Simulation summary

Within DFT-r2SCAN, LiMgAs [F-43m] is found to have a formation energy of -0.9 eV per atom.
Within DFT-r2SCAN, a 2D sheet of cadmium(II) iodide (CdI2) (-2% equibiaxial in-plane strain) is found to have an electron effective mass of 0.46 electron masses.
AsCsO4Sr [P2_1/m] was studied in DFT-r2SCAN, where its formation energy equals -2.2 eV per atom.
cadmium(II) oxide (CdO) [Fm-3m] (at 2 GPa) was studied in WC (remark: doubtful), where its density of states within about 0.2 eV of the Fermi level equals 0.043 states/eV per atom.
Within r²SCAN+rVV10, CuKO6Ru2 [C2/m] is found to have a density of 4.70 g/cm³, a cohesive energy of 4.73 eV/atom and a states at Fermi level of 0.33 per eV per atom.
As2Sr2Zn [I4/mmm] was studied in DFT-r2SCAN, where its volume equals 32 Å³ per atom.
Within DFT-r2SCAN, Li2O4ZnZr [I-4m2] is found to have a volume of 10 Å³ per atom.
BBeGaS4 [I-4] was studied in HSEsol, where its calculated least direct gap equals 3.21 eV and its density equals 3.24 g/cm³.
CsNbOS2 [P4mm] was studied in DFT-PBE, where its formation energy equals -1.5 eV per atom.
Within DFT-HSE06, CaHgSn2O6 [R3] is found to have a magnetic moment of 0.0 μB per atom.
Within DFT-PBE, the (10-10) ordered Hf0.5Ti0.5N surface [P-3m1] (5.3-Å-thick slab) is found to have a density of states within about 0.2 eV of the Fermi level of 0.302 states/eV per atom.
Within DFT-PBEsol, MgSSe2Zn2 [I-4m2] is found to have a long-wavelength refractive index (mean over directions) of 2.452.
CaPtSi3 [I4mm] was studied in DFT-r2SCAN, where its width of the hyperbolic range of photon energy equals 0.00 eV, its chroma C* equals 8, its lightness L* equals 74, its redness a* equals 7, its yellowness b* equals -2 and its least plasma energy over polarisations equals 4.28 eV.
Ba2O6PaSc [Fm-3m] was studied in DFT-HSE06, where its calculated band gap equals 5.4 eV.
Within DFT-HSE06, Br4CuIMg2 [P2_1/m] is found to have a calculated least direct gap of 3.24 eV.
ordered Ga0.5Al0.5Sb [P-4m2] was studied in GLLB-SC, where its calculated band gap equals 0.9 eV.
Within DFT-HSE06, cesium monoxide (Cs2O) [Fd-3m] is found to have a calculated band gap of 2.2 eV. When Cs2O (R-3m) is measured, the band gap is 2.1 eV (n-type, approximate).
Br5I2LaRa2 [P2_1/m] was studied in r²SCAN+rVV10, where its volume equals 36 Å³ per atom.
MgO9V8 [C2/m] was studied in DFT-r2SCAN, where its formation energy equals -2.3 eV per atom.
Mn2O6SbV [P1] was studied in r²SCAN+U, where its magnetic moment equals 0.2 μB per atom.
rock-salt hafnium mononitride [Fm-3m] (at 12 GPa) was studied in DFT (LDA), where its volume equals 11 Å³ per atom. As measured, HfN (Fm-3m) at ambient pressure has a volume of 11.53 Å³/atom (diffraction).
CsLuO2 [C2/c] was studied in DFT-r2SCAN, where its magnetic moment equals 0.0 μB per atom.
Hf5Zn3 [P6_3/mcm] was studied in DFT-r2SCAN, where its density equals 11.68 g/cm³, its energy above competing phases equals 106 meV/atom, its cohesive energy equals 4.64 eV/atom and its states at Fermi level equals 1.06 per eV per atom.
ordered K0.5Li0.5BiO3 [R3] was studied in HSE06+D3, where its formation energy equals -1.2 eV per atom.